{"compound": "Na2BaFeV2O8", "space_group": "C2/m", "method": "HSE06", "calculated energy band gap [eV]": 2.19}
{"compound": "Tb2Ru3Ge5", "space_group": "Ibam", "system": "99Ru Mössbauer spectrum", "method": "r2SCAN", "average isomer shift relative to Ru metal [mm/s]": -0.44}
{"compound": "tetragonal Pt", "space_group": "I4/mmm", "method": "r2SCAN", "Re(ε) at 633 nm": -22, "imaginary part of the dielectric function at 633 nm": 25}
{"compound": "quadruple perovskite CaCu3Mn4O12", "method": "r2SCAN", "magnetic moment per atom [μB/atom]": 0.45}
{"compound": "rhombohedral Al7P2As5", "space_group": "R3m", "system": "constrained to the Ga7P2As5 lattice", "method": "HSE06", "calculated min. direct gap [eV]": 3.016}
{"compound": "monoclinic SrCd(SeO3)2", "space_group": "P2_1/c", "method": "r2SCAN", "bulk modulus K [GPa]": 34}
{"compound": "W5Ru3", "space_group": "P-4m2", "method": "HSE06", "remark": "doubtful", "average DOS within approximately ±0.2 eV of the Fermi level [states/eV per atom]": 0.676}
{"compound": "ML ZrSe2 in contact with TaSe2", "method": "r2SCAN+rVV10", "energy per unit area to separate the interface into unrelaxed slabs [J/m2]": 0.266, "interlayer distance [angstrom]": 3.37, "contact work function [eV]": 5.61, "change in E_vac after adding the 2D layer [eV]": -0.0291}
{"compound": "tetragonal MgIr4Sn6", "space_group": "I-42m", "method": "r2SCAN", "absorption cross section per particle volume (C_abs/V) for a small sphere immersed in water, 400 to 700 nm [μm²/μm³]": 8.1, "absorption cross section per particle volume (C_abs/V) for a small sphere immersed in water, 700 to 1350 nm [μm²/μm³]": 5.7}
{"compound": "monoclinic LiPr(CO3)2", "space_group": "C2/c", "method": "r2SCAN", "hole effective mass along the a axis [mₑ]": 2.2, "effective hole mass along the ab-plane normal [mₑ]": 9.4, "hole effective mass along b [mₑ]": 11}
{"compound": "cubic Ag7Al", "space_group": "Fm-3m", "method": "LDA", "average DOS within approximately ±0.2 eV of the Fermi level [states/eV per atom]": 0.232}
{"compound": "hexagonal SiO2", "space_group": "P6_322", "system": "uniaxial strain ε = -0.8% along [11-20]", "method": "non-SCC DFTB (tight binding)", "atomic volume [A^3/atom]": 14.6, "observed": "unstrained SiO2 (P3221): volume 12.56 Å³/atom (diffraction)"}
{"compound": "orthorhombic Ba3Al2Si2", "space_group": "Immm", "method": "r2SCAN+rVV10", "ρ [g/cm³]": 3.97, "decomposition energy (negative if stable) [meV per atom]": -14, "crystal binding energy relative to isolated atoms [eV/atom]": 3.87, "N(EF) [per eV per atom]": 0.40}
{"compound": "orthorhombic LaIrAuAl5", "space_group": "Imm2", "method": "r2SCAN", "colour parameter L*": 80, "colour parameter a*": 0.00, "CIELAB b*": 0.00, "chroma in the CIE L*a*b* colour space": 1}
{"compound": "Rh3Zn", "space_group": "P63/mmc", "method": "PBEsol", "atomic volume [A^3/atom]": 13.5}
{"compound": "orthorhombic V2O5", "space_group": "Pbam", "method": "r2SCAN shifted to the HSE06 gap", "calculated absorption onset energy minus bandgap [eV]": 0.49, "energy at which direct absorption first reaches 10 per micrometre [eV]": 3.20, "direct absorption coefficient at 589 nm [per μm]": 0.00, "maximum theoretical PV efficiency for a 0.5-micrometer-thick absorber (direct absorption only) [%]": 3.1}
{"compound": "NdSb", "space_group": "P4/mmm", "method": "r2SCAN+rVV10", "Im ε_inter at ħω = 3 eV": 15, "Im ε_inter at ħω = 5 eV": 8.4}
{"compound": "monoclinic Er2Fe2Si2C", "space_group": "C2/m", "method": "r2SCAN", "largest local spin moment inside an atomic sphere, neglecting 4f moments [Bohr magnetons]": 1.36}
{"compound": "ScGeNbO6", "space_group": "P42nm", "method": "r2SCAN", "piezoelectric stress coefficient e33 maximized over crystal orientation [C/m²]": 1.19, "maximum longitudinal piezoelectric strain coefficient [pC/N]": 4.7, "max. shear d coefficient [pC/N]": 10.3, "unsigned hydrostatic piezo coefficient dh [pC/N]": 3.6, "piezoelectric voltage constant g33 maximized over crystal orientation [mV m/N]": 18.0, "square of the maximum thickness-mode electromechanical coupling factor [%]": 1.6}
{"compound": "Ba5Fe8Ru2As10", "space_group": "I4/m", "system": "double counting: fixed, bands: r2scan, kelvin: 600", "method": "r2SCAN+DMFT at 600 K with a fixed double counting, paramagnetic", "DMFT bandgap Eg in the PM phase [eV]": 0.0, "largest long-lived local moment along one axis in paramagnetic DMFT [Bohr magnetons]": 1.20, "largest instantaneous local magnetic moment along one axis from DMFT [Bohr magnetons]": 2.15}
{"compound": "KYIn2I6", "space_group": "R3", "method": "r2SCAN", "hole eff. mass (directional harmonic avg.) [mₑ]": 0.988}
{"compound": "tetragonal CoCuAl", "space_group": "I4mm", "method": "PBEsol", "θD^el [K]": 493.1}
{"compound": "ScNi2 (100)/trigonal La2O3 (0001)", "method": "r2SCAN+rVV10", "remark": "this method failed a lab check: work of separation", "work of separation (WoS) [J/m2]": 1.60}
{"compound": "monoclinic PtSnS4", "space_group": "C2/m", "system": "electron carriers", "method": "r2SCAN + spin-orbit coupling", "absolute Seebeck coefficient S(T = 600 K) at doping level N = 1e+18 cm⁻³ [μV/K]": -731, "absolute Seebeck coefficient S(T = 600 K) at doping level N = 1e+19 cm⁻³ [μV/K]": -533, "absolute Seebeck coefficient S(T = 600 K) at doping level N = 1e+20 cm⁻³ [μV/K]": -337, "absolute Seebeck coefficient S(T = 600 K) at doping level N = 1e+21 cm⁻³ [μV/K]": -156}